Within MACE-MPA-0 (machine-learned potential), antifluorite Na2S is found to have an atomic volume of 23.7 Å³ per atom. As measured, it has a volume of 23.39 Å³/atom (diffraction).

KScO2 (R-3m) was studied in r2SCAN, where its atomic volume equals 13.7 Å³ per atom.

YAgSeS (P21) was studied in r2SCAN, where its atomic volume equals 23.2 Å³ per atom.

Within HSE12, Bi2Sb4As3Se3 (P-1) is found to have an atomic volume of 26.1 Å³ per atom.

Within PBEsol, Ga6AlP6As (R3m) (at 2 GPa) is found to have an atomic volume of 20.0 Å³ per atom.

BaMg5Sb4 (P-3m1) was studied in r²SCAN+rVV10, where its atomic volume equals 29.0 Å³ per atom.

Within r²SCAN+rVV10, Ga3Bi5 (Pmna) is found to have an atomic volume of 28.9 Å³ per atom.

HfGeN2O (Cc) (-1% biaxial strain in the (001) plane) was studied in PBEsol, where its atomic volume equals 16.8 Å³ per atom.

Within r²SCAN+rVV10, Nb3SeI4Cl3 (P3m1) is found to have an atomic volume of 28.2 Å³ per atom.

Within PBEsol, Hf3TiS8 (C2/m) is found to have an atomic volume of 20.6 Å³ per atom.

Within SCAN+rVV10, CdPbSeTe (P3m1) is found to have an atomic volume of 35.9 Å³ per atom.

Within SOGGA11, ZrTi2WC4 (C2/m) is found to have an atomic volume of 11.0 Å³ per atom.